Q: What does r2SCAN+rVV10 give for CsTmZnTe₃ in Cmcm, #63?
A: The bulk elastic modulus is 24 GPa.

Q: What does r2SCAN+U give for NaCo₂As₃O₁₀ in P1̄, #2?
A: The bulk elastic modulus is 72 GPa.

Q: What does GGA-PBEsol give for Ba₃HfSn₂O₉ in P3̄m1, #164?
A: The bulk elastic modulus is 158 GPa.

Task: estimate the r²SCAN result for Sr3Ni4Ga4 in I-43m.
Answer: bulk elastic modulus 75 GPa

Q: What does r2SCAN+rVV10 give for SrBiSbO₆ in P312, #149?
A: The bulk elastic modulus is 95 GPa.

Q: What does r²SCAN give for Ti4Ir3 in P-1?
A: The bulk elastic modulus is 221 GPa.

Q: What does r²SCAN give for Hf₃Al₃C in Fd3̄m, #227?
A: The bulk elastic modulus is 144 GPa.

Q: What does r2SCAN+rVV10 give for LiSn3 in Pm-3m?
A: The bulk elastic modulus is 49 GPa.

Task: estimate the r²SCAN result for SrY₂Sn₉ in P4/mmm, #123.
Answer: bulk elastic modulus 56 GPa

Task: estimate the r2SCAN+rVV10 result for ScInTe₂ in R3̄m, #166.
Answer: bulk elastic modulus 37 GPa

Q: What does r²SCAN give for Heusler Ni₂VAl?
A: The bulk elastic modulus is 201 GPa.

Q: What does r²SCAN give for ScZrTi₂As₂ in I4mm, #107?
A: The bulk elastic modulus is 127 GPa.

Task: estimate the PET-OMat-S (machine-learned potential) result for Rb₂K₂MgP₂ in R3̄m, #166 (with the lattice vectors of Rb₂K₂CdP₂).
Answer: bulk elastic modulus 14 GPa

Q: What does PET-MAD-S 1.6 (machine-learned potential) give for AgCuIn in I4mm, #107?
A: The bulk elastic modulus is 90 GPa.

Q: What does r²SCAN give for ThUC₂ in R3̄m, #166?
A: The bulk elastic modulus is 144 GPa.

Task: estimate the r²SCAN result for Pd₂AuSb in Fm3̄m, #225.
Answer: bulk elastic modulus 146 GPa

Q: What does r²SCAN give for La₂MnIr₄Ge₃ in P4̄m2, #115?
A: The bulk elastic modulus is 154 GPa.

Task: estimate the r²SCAN result for Fe₃Co₄ in I4/mmm, #139.
Answer: bulk elastic modulus 203 GPa

Task: estimate the GFN1-xTB (tight binding) result for InB₄N₅ in I4̄, #82.
Answer: bulk elastic modulus 270 GPa

Task: estimate the r²SCAN result for Sr₆Ru₃O₁₄ in P3, #143.
Answer: bulk elastic modulus 55 GPa

Task: estimate the vdW-DF3-opt2, under hydrostatic pressure result for scheelite-type BaMoO4 in I41/a.
Answer: bulk elastic modulus 64 GPa
Experiment gives BaMoO4 (I41/a) a bulk modulus of 56 GPa (scheelite, high-pressure synchrotron powder X-ray diffraction).

Q: What does r²SCAN give for GaTe in R3m, #160?
A: The bulk elastic modulus is 18 GPa.
In the lab, GaTe (C2/m) shows a bulk modulus of 36.1 GPa (high-pressure diffraction).

Task: estimate the rev-vdW-DF2 result for rock-salt LaS.
Answer: bulk elastic modulus 86 GPa
As measured, it has a bulk modulus of 89 GPa.

Task: estimate the r²SCAN result for Mg₂SnS₄ in P4₁22, #91.
Answer: bulk elastic modulus 68 GPa

Q: What does r2SCAN+U give for CoCr₃P₆Te₂O₂₄ in P1, #1?
A: The bulk elastic modulus is 58 GPa.

Q: What does SevenNet-l3i5 (machine-learned potential) give for Hf₃VP₄ in P3m1, #156?
A: The bulk elastic modulus is 139 GPa.

Q: What does r2SCAN+rVV10 give for Mg₂TeSe in I4̄2d, #122?
A: The bulk elastic modulus is 44 GPa.

Q: What does r2SCAN+U give for MgMnF₅ in P1̄, #2?
A: The bulk elastic modulus is 61 GPa.

Q: What does r2SCAN+rVV10 give for C₆H₁₆CdN₂O₁₁ in C2/c, #15?
A: The bulk elastic modulus is 21 GPa.

Task: estimate the r²SCAN result for SrLa₂ZnO₅ in I4/mcm, #140.
Answer: bulk elastic modulus 113 GPa

Q: What does GGA-PBEsol give for Ga₆AlP₃Bi₄ in R3m, #160?
A: The bulk elastic modulus is 53 GPa.

Q: What does r²SCAN give for ScRh₂PtB in P4/mmm, #123?
A: The bulk elastic modulus is 214 GPa.